Calculated properties

r2SCAN+U predicts that Ca8Fe5Al3O20 (P1) has a volume of 11.9 Å³/atom. r²SCAN gives Hf2Ni9Sn (P4/mmm) a volume of 12.6 Å³/atom. GGA-PBEsol gives Ga2S3 (Fddd) a volume of 18.7 Å³/atom. In experiments on Ga2S3 (Cc), the volume is 21.34 Å³/atom (294 K, diffraction). SevenNet-0 (machine-learned potential) predicts that CdBe₇S₅Se₃ (P3m1, no. 156) ((0001) biaxial strain, ε = +0.5%) has a volume of 16.9 Å³/atom. r²SCAN gives KAgF2 (R-3m) a volume of 21.1 Å³/atom. PET-OMAD-S (machine-learned potential) gives Cu4As (I4/m) a volume of 12.4 Å³/atom. r²SCAN gives La₂Ni₃PdSb₄ (P-4m2, no. 115) a volume of 20.9 Å³/atom. MS2 predicts that boron monophosphide (P6₃/mmc, no. 194) has a volume of 10.1 Å³/atom. In the lab, BP (F-43m) shows a volume of 11.68 Å³/atom (diffraction). PET-OMat-S+D3(BJ) (machine-learned potential) gives wurtzite H₄NF (at p = 3 GPa) a volume of 9.3 Å³/atom. Experimentally, H4NF (P63mc) at ambient pressure has a volume of 10.17 Å³/atom (diffraction). HSE predicts that AgBi₅Ta₄O₁₈ (Pmc2₁, no. 26) has a volume of 13.9 Å³/atom. GGA-PBEsol predicts that HfV5Cr2 (I4/mmm) has a volume of 13.4 Å³/atom. r²SCAN predicts that Mg₃Cu₂Al₇ (R-3m, no. 166) has a volume of 17.1 Å³/atom. r2SCAN+rVV10 gives Na₃InPu₃Se₈ (R-3m, no. 166) a volume of 27.1 Å³/atom. r2SCAN-L predicts that BaIr₂Cu (R3m, no. 160) ((0001) biaxial strain, ε = -2.4%) has a volume of 22.1 Å³/atom. r²SCAN predicts that Fe8GeTe7 (P4mm) has a volume of 24.4 Å³/atom. vdW-DF-cx predicts that LiYPtSi (F-43m, no. 216) has a volume of 16.6 Å³/atom. r2SCAN+rVV10 predicts that HgGeI4 (C2/m) has a volume of 35.8 Å³/atom. PET-OMAD-S (machine-learned potential) predicts that Ti₈Si₂CN₃ (Cm, no. 8) has a volume of 12.0 Å³/atom. r²SCAN predicts that Ti4Zn3In (P4/mmm) has a volume of 16.4 Å³/atom. r²SCAN predicts that a chemically disordered alloy of CrNbB₃ (Cmcm, no. 63) has a volume of 9.2 Å³/atom. PET-OMAD-S (machine-learned potential) gives 2H-LiTaS2 (P63/mmc) (-1% uniaxial strain along [1-100]) a volume of 15.2 Å³/atom. revPBE gives Ba₄Ru₃O₁₀ (Cmce, no. 64) a volume of 15.4 Å³/atom. r2SCAN+rVV10 predicts that GeSb₂Se₄ (R3m, no. 160) has a volume of 25.9 Å³/atom. r²SCAN predicts that HfMn₂Ni₉ (I4/mmm, no. 139) (I4/mmm ordering, 67% unlike pairs) has a volume of 11.7 Å³/atom. PET-OMAD-S (machine-learned potential) gives Ba₂Ag₄InSi₃ (P-4m2, no. 115) a volume of 22.1 Å³/atom. DFT-LDA gives Mg₂HgPb (Fm-3m, no. 225) a volume of 21.8 Å³/atom. r2SCAN+rVV10 gives AgHg₂GaSe₄ (I-42m, no. 121) a volume of 26.7 Å³/atom. r2SCANh gives wolframite-type ScNbO4 (P2/c) a volume of 11.6 Å³/atom. r²SCAN gives Na3VO4 (Pmn21) a volume of 14.7 Å³/atom. r²SCAN predicts that W₃B₂ (P4/mbm, no. 127) has a volume of 11.5 Å³/atom. r2SCAN+rVV10 gives C4H10N2 (P21/c) a volume of 7.3 Å³/atom. When C4H10N2 (P21/c) is measured, the volume is 7.78 Å³/atom (150 K, diffraction). DFT-LDA gives hexagonal diamond Si (P63/mmc) a volume of 19.9 Å³/atom. When Si (Fd-3m) is measured, the volume is 20.02 Å³/atom (diffraction).